Computed values

formula & symmetry & system & functional & remark & result & observed \\
\hline
tetragonal SnSiO$_{4}$ & I4$_{1}$md & (001) biaxial strain, ε$_{∥}$ = +2.4%, ε$_{⊥}$ = 0 & DFT (r2SCAN) & - & computed smallest direct gap 2.866 eV & - \\
orthorhombic potassium silver palladium fluoride (KAgPdF$_{4}$) & Pmmm & nonmagnetic calculation & DFT (r2SCAN) & - & density 4.72 g/cm³; cohesive energy 3.43 eV/atom & - \\
hexagonal gadolinium thorium silicide (GdTh$_{2}$Si$_{6}$) & P6/mmm & - & DFT (r2SCAN) & - & volume 20.1 Å³ per atom & - \\
IIrLa2 & R-3m & - & DFT (PBEsol) & - & resistivity at 300 K of a square wire 8 nm wide 69.2 μΩ cm & - \\
orthorhombic potassium copper zirconium sulfide (KCuZrS$_{3}$) & Cmcm & - & DFT (r2SCAN) & - & volume 21.6 Å³ per atom & - \\
monoclinic yttrium beryllium fluoride (YBe$_{2}$F$_{7}$) & C2/m & - & DFT (r2SCAN) & - & net magnetic moment 0.00 μB per atom & - \\
trigonal PdTe$_{2}$ (palladium ditelluride) & P-3m1 & (0001)-plane biaxial strain: +1.2% & DFT (PBEsol) & - & density of states within about 0.2 eV of the Fermi level 0.482 states/eV per atom; mean Fermi velocity 6.521 10⁵ m/s; Drude plasma energy (mean over directions) 5.737 eV; Drude plasma energy (in the basal plane) 5.963 eV; Drude plasma energy (along c) 5.258 eV; resistivity times mean free path, ρλ (mean over directions) 12.48 10⁻¹⁶ Ω m² & PdTe2 (P-3m1): plasma energy 4.5 eV (roughly, in the basal plane, at a low temperature, from the optical conductivity's spectral weight, on a single crystal); unstrained PdTe2 (P-3m1): plasma energy 4.5 eV (in the basal plane, 10 K, infrared reflectivity) \\
tetragonal La$_{2}$Al intermetallic & I4/mcm & - & DFT (r2SCAN) & - & density 5.64 g/cm³; cohesive energy 4.08 eV/atom; states at Fermi level 0.99 per eV per atom & - \\
Li2CdGeTe4 & I-4 & - & at 0 K, r2SCAN+rVV10 & - & largest clamped Pockels coefficient r 8.11 pm/V; largest clamped n³r 142.4 pm/V; clamped n³r over the permittivity along the field in the best direction 15.60 pm/V & - \\
MoReS4 & Cm & sheet, 2 layers & PBE+D3(BJ) & - & cleavage energy 0.59 J/m² & - \\
cubic PmMg$_{2}$ intermetallic & Fd-3m & - & DFT (r2SCAN) & - & density 4.00 g/cm³; energy above competing phases 8 meV/atom; states at Fermi level 0.95 per eV per atom & - \\
hexagonal barium copper phosphide (BaCuP) & P6$_{3}$/mmc & - & r2SCAN+rVV10 & - & volume 22.9 Å³ per atom & - \\
LaAcAl2O6 & Fm-3m & - & DFT (r2SCAN) & - & volume 11.2 Å³ per atom & - \\
orthorhombic SiH$_{2}$F$_{2}$ & Amm2 & - & optB86b-vdW & - & volume 19.0 Å³ per atom & - \\
tetragonal barium palladium zinc phosphide (BaPdZnP$_{2}$) & I-4m2 & - & DFT (r2SCAN) & - & net magnetic moment 0.00 μB per atom & - \\
nickeline (nickel monoarsenide) & - & (0001) biaxial strain, ε$_{∥}$ = +2%, ε$_{⊥}$ = 0 & DFT (PBEsol) & doubtful & mean Fermi velocity 5.087 10⁵ m/s & - \\
cubic Na$_{6}$HSe$_{2}$F & Fm-3m & - & r2SCAN with spin-orbit coupling & - & band gap with spin-orbit coupling in r2SCAN 3.85 eV & - \\
FeMnO4Sc & P4122 & - & DFT (r2SCAN) & - & computed least direct gap 0.77 eV & - \\
orthorhombic magnesium scandium rhodium oxide (MgScRhO$_{4}$) & Imma & - & DFT (r2SCAN) & - & density 4.92 g/cm³; energy above competing phases 9 meV/atom; cohesive energy 5.76 eV/atom & - \\
Zr2Ag & I4/mmm & -0.75% biaxial strain in the (001) plane & EAM (force field) & doubtful: it relaxed to a cell whose proportions differ from the given one's by over 8% & lowest optical phonon at the zone centre (negative if imaginary) 141.2 cm⁻¹ & - \\
tetragonal Cu$_{2}$CaSr$_{2}$Tl$_{2}$O$_{8}$ & I4/mmm & - & DFT (r2SCAN) & - & density 7.06 g/cm³; cohesive energy 4.42 eV/atom; states at Fermi level 0.11 per eV per atom & - \\
Mn2Sb & P4/nmm & (100) surface, 7.7 Å film & DFT (PBEsol) & not the ground state & mean distance to the nearest neighbour 2.585 Å; distance between the film's outermost nuclei 6.472 Å; shortest distance between two atoms 2.554 Å & - \\
spinel MgLu$_{2}$S$_{4}$ & - & - & hybrid DFT (HSE06) & - & volume 23.6 Å³ per atom & volume 23.44 Å³/atom (diffraction) \\
CoO2 & I-42d & - & r2SCAN+U & - & net magnetic moment 0.00 μB per atom & - \\